Calculated properties

According to PBEsol+DMFT, La3FeSn [P4mm] has a γel of 8.400 mJ/(mol K²).
According to DFT-r2SCAN, Ca2 Si1 Zn5 [Cmcm] has an E above hull of 43 meV per atom, a cohesive energy of 2.35 eV atom⁻¹, a total DOS at the Fermi energy of 0.52 per eV per atom, an unrenormalised electronic heat capacity coefficient of 9.92 mJ/(mol K²) and a theoretical density of 4.76 g/cm3.
According to DFT-r2SCAN, Au4 Ti1 [I4/m] has an entropy of lattice vibrations at 50 K of 35.0 J/(mol K), an entropy of lattice vibrations at 100 K of 91.0 J/(mol K), an entropy of lattice vibrations at 200 K of 166.5 J/(mol K), an entropy of lattice vibrations at 298 K of 214.0 J/(mol K), an entropy of lattice vibrations at 600 K of 299.5 J/(mol K) and an entropy of lattice vibrations at 1000 K of 363.0 J/(mol K).
At the DFT-r2SCAN level, Eu1 Ru2 Si2 [I4/mmm] shows an E above hull of 0.0 meV per atom, a cohesive energy of 5.64 eV atom⁻¹, a total DOS at the Fermi energy of 0.66 per eV per atom, an unrenormalised electronic heat capacity coefficient of 7.80 mJ/(mol K²) and a theoretical density of 7.84 g/cm3.
At the r²SCAN, harmonic level, TiTaAuB [Cmcm] shows an ω_upper/ω_lower of the lowest phonon gap (r2SCAN, 1 if none) of 1.22, a DFT-r2SCAN zero point energy of 49.4 meV per atom and a r2SCAN phonon entropy Sph(298 K) of 106.4 J/(mol K).
At the PBEsol+DMFT level, Ru2B3 [P63/mmc] (+3.38% shear strain between [11-20] and [0001]) shows a γel of 2.545 mJ/(mol K²).
At the PBEsol+DMFT level, TaPd2 [Cmcm] shows a γel of 3.831 mJ/(mol K²).
According to PBEsol+DMFT, NbPt6Zn [P4/mmm] has a γel of 10.960 mJ/(mol K²).
According to r²SCAN+rVV10, Na3 Pa1 Se6 Y2 [C2/m] has an E above hull of 32 meV per atom, a cohesive energy of 4.74 eV atom⁻¹, a total DOS at the Fermi energy of 0.41 per eV per atom, an unrenormalised electronic heat capacity coefficient of 11.6 mJ/(mol K²), a theoretical density of 5.19 g/cm3 and a formation energy per atom including spin-orbit coupling of -1.803 eV atom⁻¹.
According to DFT-r2SCAN, Au3 In1 [Pmmn] has an isochoric heat capacity CV at T = 50 K of 67.6 J/(mol K), an isochoric heat capacity CV at T = 100 K of 89.2 J/(mol K), an isochoric heat capacity CV at T = 200 K of 96.8 J/(mol K), an isochoric heat capacity CV at T = 298 K of 98.4 J/(mol K), an isochoric heat capacity CV at T = 600 K of 99.6 J/(mol K) and an isochoric heat capacity CV at T = 1000 K of 99.6 J/(mol K).
At the DFT-r2SCAN level, Ba1 Ga2 Ge1 Mn1 [P4/mmm] shows an E above hull of 161 meV per atom, a cohesive energy of 3.30 eV atom⁻¹, a total DOS at the Fermi energy of 0.32 per eV per atom, an unrenormalised electronic heat capacity coefficient of 3.75 mJ/(mol K²) and a theoretical density of 6.08 g/cm3.
At the r²SCAN+rVV10 level, As2 Eu1 Pa1 [R-3m] shows an E above hull of 3 meV per atom, a cohesive energy of 5.26 eV atom⁻¹, a total DOS at the Fermi energy of 0.93 per eV per atom, an unrenormalised electronic heat capacity coefficient of 8.76 mJ/(mol K²), a theoretical density of 8.48 g/cm3 and a formation energy per atom including spin-orbit coupling of -1.436 eV atom⁻¹.
According to DFT-r2SCAN, Ga1 Ru4 Sc5 [P4/mmm] has an E above hull of 18 meV per atom, a cohesive energy of 5.45 eV atom⁻¹, a total DOS at the Fermi energy of 0.56 per eV per atom, an unrenormalised electronic heat capacity coefficient of 13.1 mJ/(mol K²) and a theoretical density of 6.91 g/cm3.
At the DFT-r2SCAN level, B12 Ca1 Y1 [Fm-3m] shows an E above hull of 1 meV per atom, a cohesive energy of 6.23 eV atom⁻¹, a total DOS at the Fermi energy of 0.07 per eV per atom, an unrenormalised electronic heat capacity coefficient of 2.2 mJ/(mol K²) and a theoretical density of 3.10 g/cm3.
At the PBEsol+DMFT at 600 K with a fixed double counting level, YMnC2 [Pnma] (double counting: fixed, bands: pbesol, kelvin: 600) shows a relative DMFT spectral weight of the magnetic ions at the poorer gap edge (taken as 0 for no gap or a gap set by a wide band) of 0.00 % and an electronic heat capacity coefficient by DMFT of 9.6 mJ/(mol K²).
At the r²SCAN+U level, Mg2 Ni1 O3 [C2/m] shows an entropy of lattice vibrations at 50 K of 1.2 J/(mol K), an entropy of lattice vibrations at 100 K of 11.4 J/(mol K), an entropy of lattice vibrations at 200 K of 50.4 J/(mol K), an entropy of lattice vibrations at 298 K of 90.6 J/(mol K), an entropy of lattice vibrations at 600 K of 180.0 J/(mol K) and an entropy of lattice vibrations at 1000 K of 253.2 J/(mol K).
According to PBEsol+DMFT, Ba2 Ca1 Cu2 O6 Zn1 [P4/mmm] has a γel of 9.41 mJ/(mol K²).
According to r²SCAN+rVV10, harmonic, at constant volume, Ir2 Sn1 Y2 [C2/c] has a CV(298 K) from r2SCAN harmonic phonons of 121.0 J/(mol K).
At the DFT-r2SCAN level, Ti3VRh12 [P4/mmm] shows an E above hull of 0.0 meV per atom, a cohesive energy of 5.86 eV atom⁻¹, a total DOS at the Fermi energy of 0.68 per eV per atom, an unrenormalised electronic heat capacity coefficient of 25.8 mJ/(mol K²) and a theoretical density of 10.74 g/cm3.
At the PBEsol+DMFT level, Ge2 V2 Y1 [I4/mmm] shows a γel of 6.510 mJ/(mol K²).
According to r²SCAN+rVV10, Sb3 Sc1 Te6 [R-3m] has an entropy of lattice vibrations at 50 K of 87 J/(mol K), an entropy of lattice vibrations at 100 K of 208 J/(mol K), an entropy of lattice vibrations at 200 K of 364 J/(mol K), an entropy of lattice vibrations at 298 K of 460 J/(mol K), an entropy of lattice vibrations at 600 K of 632 J/(mol K) and an entropy of lattice vibrations at 1000 K of 759 J/(mol K).
At the DFT-r2SCAN level, Mg14 Sn1 Zr1 [Amm2] shows an E above hull of 55 meV per atom, a cohesive energy of 2.08 eV atom⁻¹, a total DOS at the Fermi energy of 0.44 per eV per atom, an unrenormalised electronic heat capacity coefficient of 16.5 mJ/(mol K²), a theoretical density of 2.55 g/cm3 and a formation energy per atom including spin-orbit coupling of -0.028 eV atom⁻¹.
At the PET-OMAD-S (machine-learned potential) level, Cu2 Hg1 S2 Se2 Si1 [Fmm2] shows a min. optical phonon freq. at Γ (imag. as negative) of 35.19 cm^-1, an αV/3 (300 K) of 7.427 10⁻⁶/K, an average Grüneisen parameter at room temperature of 0.859, a heat capacity at constant pressure (300 K) of 183.76 J/(mol K) and an entropy S at T = 298.15 K of 285.44 J/(mol K).
At the DFT-r2SCAN level, Ga7 S10 [R32] shows an entropy of lattice vibrations at 50 K of 49 J/(mol K), an entropy of lattice vibrations at 100 K of 151 J/(mol K), an entropy of lattice vibrations at 200 K of 340 J/(mol K), an entropy of lattice vibrations at 298 K of 483 J/(mol K), an entropy of lattice vibrations at 600 K of 760 J/(mol K) and an entropy of lattice vibrations at 1000 K of 972 J/(mol K).
At the r²SCAN+rVV10 level, amorphous Hf0.55Ti0.3Y0.15O1.925 (remark: a learned potential made the glass) shows a S_vib(300 K) of 2.35 k_B per atom and a zero-point energy per atom of 69.0 meV per atom.
According to DFT-r2SCAN, holmium orthovanadate (HoVO4) [I4_1/amd] has an isochoric heat capacity CV at T = 50 K of 18.6 J/(mol K), an isochoric heat capacity CV at T = 100 K of 51.0 J/(mol K), an isochoric heat capacity CV at T = 200 K of 90.6 J/(mol K), an isochoric heat capacity CV at T = 298 K of 111.0 J/(mol K), an isochoric heat capacity CV at T = 600 K of 135.6 J/(mol K) and an isochoric heat capacity CV at T = 1000 K of 144.0 J/(mol K).
At the DFT-r2SCAN level, CaMgPd6 [P4/mmm] shows an E above hull of 34 meV per atom, a cohesive energy of 4.04 eV atom⁻¹, a total DOS at the Fermi energy of 0.84 per eV per atom, an unrenormalised electronic heat capacity coefficient of 15.84 mJ/(mol K²) and a theoretical density of 9.04 g/cm3.
According to r²SCAN, harmonic, CaCu2Al [P63/mmc] (element: Al) has an ω_upper/ω_lower of the lowest phonon gap (r2SCAN, 1 if none) of 1.51, a DFT-r2SCAN zero point energy of 32.5 meV per atom, a r2SCAN phonon entropy Sph(298 K) of 130.8 J/(mol K), an average vibrational frequency of Al (r2SCAN) of 256 cm^-1, an aluminum mean force constant ⟨F⟩ calculated with r2SCAN of 120 N/m and a r2SCAN rms vibrational amplitude of Al per Cartesian direction at 0 K of 0.0555 Å.
At the r²SCAN+rVV10 level, BiPdIn2S6 [P21/m] shows an E above hull of 122 meV per atom, a cohesive energy of 3.55 eV atom⁻¹, a total DOS at the Fermi energy of 0.09 per eV per atom, an unrenormalised electronic heat capacity coefficient of 2.1 mJ/(mol K²), a theoretical density of 4.96 g/cm3 and a formation energy per atom including spin-orbit coupling of -0.451 eV atom⁻¹.
At the DFT-r2SCAN level, Ba2 O4 Pa1 [Pbam] shows an isochoric heat capacity CV at T = 50 K of 42.0 J/(mol K), an isochoric heat capacity CV at T = 100 K of 87.5 J/(mol K), an isochoric heat capacity CV at T = 200 K of 136.5 J/(mol K), an isochoric heat capacity CV at T = 298 K of 154.7 J/(mol K), an isochoric heat capacity CV at T = 600 K of 169.4 J/(mol K) and an isochoric heat capacity CV at T = 1000 K of 172.9 J/(mol K).
When Mg2Pt (I4/mcm) is measured, the formation enthalpy is -195.6 kJ/mol (powder, 298 K, solution calorimetry in tin). At the DFT-r2SCAN level, Mg2Pt [Pnma] shows an E above hull of 26 meV per atom, a cohesive energy of 3.75 eV atom⁻¹, a total DOS at the Fermi energy of 0.30 per eV per atom, an unrenormalised electronic heat capacity coefficient of 2.10 mJ/(mol K²), a theoretical density of 7.47 g/cm3 and a formation energy per atom including spin-orbit coupling of -0.680 eV atom⁻¹.
At the PBEsol+DMFT level, Al1 Nb2 W1 [P4/mmm] shows a γel of 7.660 mJ/(mol K²).